Computed values

Crystal, Space group, System, Method, Remark, Volume [Å³/atom], lab value
MgAg3Au4, I4/mmm, -, r2SCAN, -, 17.3, -
AlGaInSb3, No. 107, -, PET-MAD-S 1.6 (machine-learned potential), -, 26.9, -
CaAl2CO2, P-3m1, -, r2SCAN, -, 12.3, -
Ga16S31Sr8, No. 1, -, HSE06, -, 24.1, -
Al5IrNi3Ru, No. 99, -, r2SCAN, -, 12.4, -
CsCl-type InY, -, -, rev-vdW-DF2, -, 26.0, volume = 27.65 Å³/atom (diffraction)
platinum monoboride, No. 164, -, r2SCAN, -, 11.6, PtB (P63/mmc): volume = 9.91 Å³/atom (diffraction)
GePt2SiTi2, No. 160, -, vdW-DF-cx, -, 17.2, -
LiYVWO6, P42/n, -, r2SCAN+U, -, 10.8, -
Se2SnTe2Zn2, No. 3, -, HSE06, -, 29.2, -
KLiSe, No. 129, -, r2SCAN, -, 24.3, volume = 24.62 Å³/atom (diffraction)
Ba2Cu2IrO6, No. 12, -, r2SCAN+U, -, 14.2, -
Li2GaMnSe4, P2/m, -, PBEsol, -, 18.5, -
Na2Se3Sn2, No. 9, -, rev-vdW-DF2, -, 28.5, -
Ca3SSrTe3, No. 38, -, r2SCAN+D3(BJ)-ATM, -, 30.7, -
TaW7, No. 123, +2% isotropic strain within the (100) plane, EAM (force field), -, 16.4, -
In3Rh2Ti3, No. 189, -, r2SCAN, -, 17.6, -
AsBa4Hg2P3, No. 1, -, PBEsol, -, 30.2, -
CaMnPbSe3, No. 63, -, r2SCAN+rVV10, -, 25.9, -
La6Co13Sn, I4/mcm, -, r2SCAN, -, 19.0, -
K5NaP2, No. 156, -, PBEsol, -, 32.8, -
Nd2AlGe6, C2/m, -, r2SCAN, -, 21.2, -
FN5Y6, No. 12, -2% isotropic strain within the (001) plane, PET-MAD-S 1.6 (machine-learned potential), -, 14.3, -
MgNi9Y2, No. 160, +1.5% isotropic strain within the (10-10) plane, PBEsol, -, 13.6, -
calcium antimonide, No. 164, -, rSCAN, doubtful: it relaxed to a cell whose proportions differ from the given one's by over 8%, 34.1, -
P2PbSr5, No. 140, -, r2SCAN+rVV10, -, 32.8, -
AlB3Mo2O9, No. 165, -, HSE06, -, 9.2, -
niobium pentaiodide, No. 2, -, vdW-DF2, -, 43.8, volume = 37.95 Å³/atom (diffraction)
CrMn2Ni, P4/mmm, +0.75% uniaxial strain along [100], PBEsol, doubtful, 11.4, -
Al2Ir, No. 141, -, PBEsol, -, 15.4, -
Mg2Se4Sn, No. 227, +1.6% isotropic strain within the (001) plane, PET-OMAD-S+D3(BJ) (machine-learned potential), -, 23.9, -
L12 PdCu3, Pm-3m, -, r2SCAN+rVV10, -, 12.2, volume = 12.56 Å³/atom (diffraction)